## tetragonal Rh₂Ti₅Ta (P4̄m2, no. 115)
MACE-MPA-0 (machine-learned potential) results
lowest optical phonon at the zone centre (negative if imaginary): 86.98 cm⁻¹

## orthorhombic HgCd₃SeTe₃ (Pmm2, no. 25)
PBEsol results
lowest optical phonon at the zone centre (negative if imaginary): 23.29 cm⁻¹
mean lattice thermal conductivity at 300 K: 1.891 W/(m K)
mean lattice thermal conductivity at 300 K with a single isotope of each element: 1.900 W/(m K)

## zinc selenide (ZnSe), biaxially strained by -2% in the (110) plane
PBEsol results
lowest optical phonon at the zone centre (negative if imaginary): 215.1 cm⁻¹
mean lattice thermal conductivity at 300 K: 20.09 W/(m K)
mean lattice thermal conductivity at 300 K with a single isotope of each element: 21.23 W/(m K)
observed: unstrained ZnSe (F-43m): thermal conductivity = 19 W/(m K) (300 K)

## IrAl5 (Pmmm), +2.4% biaxial strain in the (010) plane, other dimensions held
HISS results
lowest optical phonon at the zone centre (negative if imaginary): 102.2 cm⁻¹

## cubic Li₃AsSe₄ (P4̄3m, no. 215)
PBEsol results
lowest optical phonon at the zone centre (negative if imaginary): 60.04 cm⁻¹
mean lattice thermal conductivity at 300 K: 2.957 W/(m K)
mean lattice thermal conductivity at 300 K with a single isotope of each element: 3.025 W/(m K)

## Sn7Si (R3m)
PET-OMAD-S (machine-learned potential) results
lowest optical phonon at the zone centre (negative if imaginary): 26.02 cm⁻¹

## orthorhombic tantalum pentoxide (Ta₂O₅) (Cmmm, no. 65), biaxially strained by +3.6% in the (100) plane
PBEsol results
lowest optical phonon at the zone centre (negative if imaginary): -281.8 cm⁻¹

## monoclinic ZrHfCd₂N₄ (P2/m, no. 10)
HISS+SOC results
lowest optical phonon at the zone centre (negative if imaginary): 72.26 cm⁻¹

## monoclinic Li₂Ge₄Sb₅As (Cm, no. 8)
r²SCAN results
lowest optical phonon at the zone centre (negative if imaginary): 38.34 cm⁻¹

## tetragonal Pt₂Ta₂Sr (I4/mmm, no. 139)
PBEsol results
lowest optical phonon at the zone centre (negative if imaginary): 102.7 cm⁻¹
resistivity from phonons at 300 K (in the basal plane): 18.48 μΩ cm
resistivity from phonons at 300 K (along c): 16.62 μΩ cm
electron-phonon coupling constant λ: 0.272
electrons' mean free path at 300 K: 9.778 nm

## CsCaCl3 (P4/mbm)
r²SCAN results
remark: doubtful
lowest optical phonon at the zone centre (negative if imaginary): 13.62 cm⁻¹
mean electronic relative permittivity: 2.628
long-wavelength refractive index (mean over directions): 1.621
observed: CsCaCl3 (Pm-3m): refractive index = 1.603 (at 589 nm)

## Rb2HgF6 (Fm-3m)
PET-MAD-S 1.6 (machine-learned potential) results
lowest optical phonon at the zone centre (negative if imaginary): 74.47 cm⁻¹

## anti-ThCr2Si2-type BiLa₂O₂
HSE12s results
lowest optical phonon at the zone centre (negative if imaginary): 57.11 cm⁻¹

## trigonal GaInN₂ (P3m1, no. 156), uniaxial [0001] strain of -3%
r²SCAN results
lowest optical phonon at the zone centre (negative if imaginary): 112.2 cm⁻¹

## MgZrNi2 (P4/mmm)
HSE06 results
lowest optical phonon at the zone centre (negative if imaginary): 132.4 cm⁻¹

## tetragonal Mo₃GeSi₂ (P4/mmm, no. 123)
PBEsol results
lowest optical phonon at the zone centre (negative if imaginary): 64.00 cm⁻¹

## hexagonal AlNbZr (P6₃/mmc, no. 194)
HSEsol results
lowest optical phonon at the zone centre (negative if imaginary): 112.2 cm⁻¹

## hexagonal Pt₂AsTe (P6̄m2, no. 187)
MACE-MPA-0 (machine-learned potential) results
lowest optical phonon at the zone centre (negative if imaginary): 38.99 cm⁻¹

## tetragonal Sn₂Cu (I4/mcm, no. 140), with the lattice vectors of AgSn₂
r²SCAN results
lowest optical phonon at the zone centre (negative if imaginary): 33.23 cm⁻¹

## tetragonal Pt₂MoW (P4/mmm, no. 123)
LDA results
lowest optical phonon at the zone centre (negative if imaginary): 95.86 cm⁻¹

## Mo5W (C2/m)
PBEsol results
lowest optical phonon at the zone centre (negative if imaginary): 132.6 cm⁻¹

## rhombohedral Zn₃GaHf₂ (R3̄m, no. 166)
PET-OMAD-S (machine-learned potential) results
lowest optical phonon at the zone centre (negative if imaginary): 99.88 cm⁻¹

## trigonal CdMgS₂ (P3m1, no. 156), uniaxial [11̄00] strain of -1%
r²SCAN results
lowest optical phonon at the zone centre (negative if imaginary): 63.38 cm⁻¹

## trigonal Cd₂ZnS₃ (P3̄m1, no. 164)
r2SCAN+D3(BJ)-ATM results
lowest optical phonon at the zone centre (negative if imaginary): 57.88 cm⁻¹